Compound & Symmetry & Case & Theory & Result & measured \\
\hline
Na₂Sr₂Hg & I4/mmm & - & GGA-PBEsol & density 3.82 g cm⁻³; D(E_F) 0.44 per eV per atom & - \\
SrBi2Te4 & R-3m & - & derived from perturbation theory for the dielectric response (r2SCAN) & maximum principal refractive index n_max 3.92; average Born effective charge of Bi 4.82 e & - \\
LaPb3 & Pm-3m & - & GGA-PBEsol & bulk modulus B_0 55 GPa & - \\
Cs2TiF6 & P-3m1 & +1.5% biaxial strain in the (0001) plane, other dimensions held & PET-OMat-S+D3(BJ) (machine-learned potential) & energy difference ΔE with respect to the unstrained lattice 1.619 meV/atom; mean in-plane stress (negative in compression) 0.870 GPa & - \\
Sr₃Al₂Si₂ & Immm & - & GGA-PBEsol & V/N 27.1 Å³/atom & volume 26.64 Å³/atom (diffraction) \\
Ba2Mn2SbAsF2 & P4mm & - & r²SCAN & magnetization M 0.00 μB per atom & - \\
P4O6S4 & I-4c2 & gap: G0W0 & the Bethe-Salpeter equation (on r2SCAN's bands) & BSE binding energy of the lowest singlet exciton 1.335 eV; E(first non-dark singlet) − E(S_1) 111 meV; exciton singlet–triplet splitting 542.2 meV & - \\
WCoP & P4/nmm & - & r²SCAN & magnetization M 0.00 μB per atom & - \\